According to r²SCAN, monoclinic NbAlO₄ (No. 12) has a calculated band gap of 4.0 eV.
According to HSE06@PBE, rocksalt MgSe (No. 225) has a calculated band gap of 2.7 eV. Experiment gives MgSe (zinc blende, F-43m) a band gap of 4.05 eV (300 K).
According to r²SCAN, Al₂MoLi₃ (No. 129) (spin-paired calculation) has a calculated band gap of 0.0 eV.
At the QSGW level, Ba₂NI (No. 164) shows a calculated band gap of 3.2 eV.
At the HSE06 level, Li4CaSn4Te7 (P21/m) shows a calculated band gap of 1.2 eV.
At the GW (G0W0 from PBEsol) level, InGa3P4 (P-4m2) shows a calculated band gap of 2.0 eV.
According to HSE06, TeSe (No. 154) has a calculated band gap of 1.1 eV. Experimentally, Se0.5Te0.5 (alloy, P3121) has an optical gap of 0.75 eV (approximate, nominal composition, optical absorption).
According to HSE06, Li5BiS4 (R-3m) has a calculated band gap of 2.1 eV.
According to LDA, TiNb2 (P-3m1) (on the lattice of TiW2) has a calculated band gap of 0.0 eV.
According to HSE06, stannite Cu2CdGeSe4 (I-42m) has a calculated band gap of 0.8 eV. Experimentally, it has a band gap of 1.29 eV (300 K).
At the HSE06 level, BiOF (No. 62) shows a calculated band gap of 4.7 eV. Measurements on BiOF (P4/nmm) find a band gap of 3.4 eV.
At the r²SCAN level, tetragonal inverse Heusler GaFeMn₂ shows a calculated band gap of 0.0 eV.
According to LDA+SOC, L12 Pd₃Ti (No. 221) has a calculated band gap of 0.0 eV.
According to HSE06, CdCsP (No. 187) has a calculated band gap of 0.9 eV.
According to LDA, InLiBr₂I₂ (No. 10) (biaxial ε∥ = +1%, (100) plane) has a calculated band gap of 1.3 eV.
According to HSE06, Hg₄AgO₄F (No. 15) has a calculated band gap of 0.0 eV.
According to HSE06, BaInPbH (P3m1) has a calculated band gap of 0.2 eV.
At the HSE06 level, LiNbO2 (P63/mmc) shows a calculated band gap of 2.4 eV.
At the HSE06 level, alpha-P₃N₅ (No. 15) shows a calculated band gap of 5.1 eV. Experimentally, P3N5 (amorphous) has an optical gap of 5.1 eV (film, approximate value).
At the r2SCAN+U level, RuFeMg₂O₆ (No. 155) shows a calculated band gap of 1.2 eV.
According to DD-r2SCANH with spin-orbit coupling, RbPb(CO3)F (P-6m2) has a calculated band gap of 5.5 eV. Experimentally, it has a band gap of 4.1 eV (powder, 295 K, diffuse reflectance absorption edge).
At the r²SCAN level, T′-PdLa₂O₄ (No. 139) shows a calculated band gap of 0.0 eV.
According to r²SCAN, 3C-SiC (No. 216) (at 4 GPa) has a calculated band gap of 1.7 eV. Measurements on SiC (3C, F-43m) at ambient pressure find a band gap of 2.2 eV (bulk).
At the r²SCAN level, ordered Mg₂Si₀.₅Ge₀.₅ (No. 123) shows a calculated band gap of 0.3 eV.